PBE+D3(BJ) run on Pt1 S4 Sn1 in C2/m, -2% equibiaxial strain in (100) finished: calculated energy band gap = 0.66 eV
DFT-PBE run on B2 BeNi finished: calculated energy band gap = 0.00 eV
G0W0 with spin-orbit coupling run on MoO2Br2 in Cc finished: calculated energy band gap = 2.70 eV
DFT-PBEsol run on Ga1 N4 Pb2 Ta1 in P4mm, under 6 GPa finished: calculated energy band gap = 0.49 eV
DFT-HSE06 run on InTiO3 in P-31m finished: calculated energy band gap = 3.30 eV
DFT-HSE06 run on anti-K2NiF4-type Ca4P2O finished: calculated energy band gap = 2.04 eV
PW91 run on SrAl4, (100) film, about 9 Å thick, with La for the outermost Sr finished: calculated energy band gap = 0.00 eV
DFT-r2SCAN run on C1 S1 U3 in C2 finished: calculated energy band gap = 0.00 eV
DFT-r2SCAN run on ScAu2Al in Fm-3m finished: calculated energy band gap = 0.00 eV [measured: band gap = 0 eV (a metal, no gap)]
DD-r²SCANH with spin-orbit coupling run on As1 Li3 Se4 in I-42m finished: calculated energy band gap = 2.94 eV
an optimally tuned hybrid with spin-orbit coupling run on MoNICl2 in P-1 finished: calculated energy band gap = 1.91 eV
DFT-HSE06 run on C1 Li1 Sc1 in Pnma finished: calculated energy band gap = 0.91 eV
DFT-PBEsol run on La3Al2Si2 in Immm finished: calculated energy band gap = 0.00 eV
DD-r²SCANH with spin-orbit coupling run on Bi2 O3 in P-3m1 finished: calculated energy band gap = 1.85 eV [measured: Bi2 O3 (P21/c): band gap = 2.8 eV (approximate)]
DFT-PBEsol run on B4 Mg1 Ti1 in Pmmm finished: calculated energy band gap = 0.00 eV
DFT-HSE06 run on scheelite-type BaMoO4 in I41/a finished: calculated energy band gap = 5.58 eV [measured: optical gap = 4.3 eV (scheelite, powder, solid-state synthesis at 900 C, crystallite size 154 nm, UV-Vis absorption)]
DFT-HSE06 run on Cs1 O2 Rb1 Sn1 in P21/m finished: calculated energy band gap = 2.55 eV
G0W0 with spin-orbit coupling run on MgIn2S4 in Imma finished: calculated energy band gap = 2.36 eV
DD-r²SCANH with spin-orbit coupling run on KPb3(B3O6)(SO4)2 in P3 finished: calculated energy band gap = 6.50 eV
DFT-r2SCAN run on CsCl-type NdZn (remark: 4f levels left out) finished: calculated energy band gap = 0.00 eV
GLLB-SC run on Bi2 S3, atomically thin sheet finished: calculated energy band gap = 2.23 eV
DFT-r2SCAN run on L12 ScAl3, (110) plane strained biaxially by -4.5%, remaining dimensions unchanged finished: calculated energy band gap = 0.00 eV
DFT-HSE06 run on Al1 Li1 Se2 in Pna21 finished: calculated energy band gap = 4.22 eV [measured: band gap = 3.6 eV (powder, optical band gap)]
DFT-PBEsol run on kesterite-type Cu2ZnSnSe4 finished: calculated energy band gap = 0.00 eV [measured: band gap = 1.0 eV]